Simulation summary

Task: estimate the PBEsol+DMFT result for tetragonal Co4Al3 [I4/mmm, #139].
Answer: Sommerfeld coefficient 96.25 mJ/(mol K²)

Q: What does DFT (r2SCAN) give for monoclinic Ag2ZnGa5 [C2/m, #12]?
A: The formation energy relative to the convex hull is 108 meV/atom, the E_coh is 2.58 eV per atom, the DOS(E_F) is 0.29 per eV per atom, the bare linear specific-heat coefficient γ_b is 5.52 mJ/(mol K²) and the D_calc is 7.61 g/cm³.

When YbSi (Cmcm) is measured, the density is 8.169 g/cm³ (X-ray) and the formation enthalpy is -102.2 kJ/mol, or -0.5296 eV/atom (298 K, Knudsen effusion mass spectrometry and weight loss).
Task: estimate the DFT (r2SCAN) result for CrB-type YbSi.
Answer: formation energy relative to the convex hull 0.0 meV/atom, E_coh 4.08 eV per atom, DOS(E_F) 0.99 per eV per atom, bare linear specific-heat coefficient γ_b 4.66 mJ/(mol K²), D_calc 7.67 g/cm³ and ΔH_f (incl. SOC) -0.755 eV per atom

Task: estimate the DFT (r2SCAN) result for Y3RhIr2ZnSn2 [Amm2].
Answer: formation energy relative to the convex hull 34 meV/atom, E_coh 5.29 eV per atom, DOS(E_F) 0.57 per eV per atom, bare linear specific-heat coefficient γ_b 12.15 mJ/(mol K²), D_calc 9.57 g/cm³ and ΔH_f (incl. SOC) -0.830 eV per atom